DFT results

Mn2NiO6Sn (P1)
functional: HSE06
calculated bandgap energy: 1.82 eV

Ba2GaAsP (Pmmn)
functional: HSE06
calculated bandgap energy: 0.00 eV

Bi2CaO4 (C2/m)
functional: GW (G0W0 from r²SCAN)
calculated bandgap energy: 3.23 eV

C17H20F2N4O3S (P1)
functional: HSE06
calculated bandgap energy: 4.22 eV

B3Ca4LaO10 (Cm)
functional: MS2
calculated bandgap energy: 4.68 eV

AlCaFO4Sr2 (Fmmm)
functional: HSE06
calculated bandgap energy: 6.10 eV

cubic double perovskite Ba2O6ScTa
functional: HSE06
calculated bandgap energy: 4.68 eV
lab value: band gap = 4.66 eV (powder, diffuse reflectance)

Mn2NbP12 (C2/c)
functional: HSE06
calculated bandgap energy: 0.96 eV

CaO8TeZr2 (Cmmm)
functional: HSE06
calculated bandgap energy: 3.94 eV

FeRh5Zr6 (Cmmm)
functional: r2SCAN
calculated bandgap energy: 0.00 eV

Br12Ca5Mn (C2/m)
functional: HSE06
calculated bandgap energy: 5.12 eV

CNb2 (P-3m1), (10-10) in-plane biaxial strain of +2.4%
functional: HSE06
calculated bandgap energy: 0.00 eV
lab value: unstrained NbC0.5 (alloy, orthorhombic): band gap = 0 eV (a metal, no gap)

SrZrSi2O7 (C2)
functional: PBE0
calculated bandgap energy: 7.26 eV

C12H16Cs2N12O16Zn (C2/m)
functional: HSE06
calculated bandgap energy: 6.17 eV

GaReSi (P4/nmm)
functional: HSE06
calculated bandgap energy: 0.71 eV

Hf5Se4 (I4/m), fixed Hf5Te4 cell
functional: vdW-DF2
calculated bandgap energy: 0.00 eV

K7NaSn8O12 (R32)
functional: HSE06
calculated bandgap energy: 1.92 eV

AgBi2HgSr2 (P3m1), under biaxial strain of +1.5% in the (0001) plane, other dimensions fixed
functional: LDA
calculated bandgap energy: 0.00 eV

CH4N2S (P2_12_12)
functional: HSE06+D3(BJ)
calculated bandgap energy: 4.23 eV

ordered Ga0.2Al0.8As (Cmc2_1)
functional: HSE06
calculated bandgap energy: 2.25 eV

Ba2GdInSe5 (Cmc2_1)
functional: PBE+D3
calculated bandgap energy: 1.11 eV
lab value: band gap = 2.24 eV (diffuse reflectance)

AgF5Zn (P-1)
functional: HSE06
calculated bandgap energy: 2.11 eV

BiCu3O2(SeO3)2Cl (Pmmn)
functional: r²SCAN+D4
calculated bandgap energy: 1.06 eV

zinc-blende BeSe
functional: HSE06
calculated bandgap energy: 3.49 eV
lab value: band gap = 4.3 eV (adamantine, 300 K)